## orthorhombic Sb2Se3 (Pnma), N on Se's site, site 4c at 0.24 0.25 0.23, in the growth that favours it most
r2SCAN+rVV10 with HSE06 band edges results
remark: The perfect crystal gains by a distortion that a defect or a carrier set off in another calculation, so it is probably unstable at 0 K, and these numbers are for the undistorted form
E<sub>f</sub>(q = +1, E<sub>F</sub> = E<sub>VBM</sub>): 2.58 eV
E<sub>f</sub>(q = -1, E<sub>F</sub> = E<sub>VBM</sub>): 3.47 eV

## thallium manganese vanadium fluoride TlMnVF<sub>6</sub> (C2)
r2SCAN+U results
effective mass of holes in the [10−1] direction: 8.6 m_0
hole effective mass along b: 15 m_0

## lithium lutetium titanium oxide LiLuTi<sub>2</sub>O<sub>6</sub> (R3)
DFT (r2SCAN) results
ΔE<sub>f</sub>: -3.34 eV per atom

## ilmenite-type calcium stannate(01-12) slab, terminated by O over O and Ca, from the bulk band edges
hybrid DFT (HSE06) results
E<sub>vac</sub> − E<sub>VBM</sub>: 6.89 eV
experiment: CaSnO3 (Pnma): surface ionisation energy = 8.305 eV (film, 12 nm, in situ UPS)

## HgZnSSe (P63mc)
GLLB-SC results
hole conductivity effective mass (directional harmonic mean): 0.194 m_0

## europium zinc gallium silicide EuZn<sub>2</sub>GaSi (I4mm)
TM results
volume per atom: 17.8 A^3/atom

## C6H14Mn2N2O10P2 (P21/c)
r2SCAN+rVV10 results
effective hole mass parallel to a: 10 m_0

## W<sub>2</sub>C (ditungsten carbide) (Pbcn), vanadium atom occupying a W lattice site, 1 in every 16 substituted
TM results
remark: doubtful: it includes the strain energy of another functional's geometry
substitution energy: -1.03 eV

## intermetallic Hf<sub>4</sub>MoAu<sub>3</sub> (P4/mmm)
DFT (r2SCAN) results
ΔE<sub>f</sub>: -0.40 eV per atom

## C<sub>3</sub>H<sub>5</sub>ClN<sub>2</sub>O (P2<sub>1</sub>/c)
r2SCAN+rVV10 results
electron effective mass: 2.40 m_0

## rubidium sodium zirconium chloride RbNaZrCl<sub>6</sub> (P-31c)
r2SCAN+rVV10 results
average Bader volume of Rb: 29.0 Å³
average Bader volume of Na: 9.0 Å³
average Bader volume of Zr: 11.7 Å³
average Bader volume of Cl: 35.7 Å³

## C<sub>15</sub>H<sub>13</sub>FN<sub>2</sub>O (C2)
r2SCAN+rVV10 results
electron effective mass: 3.10 m_0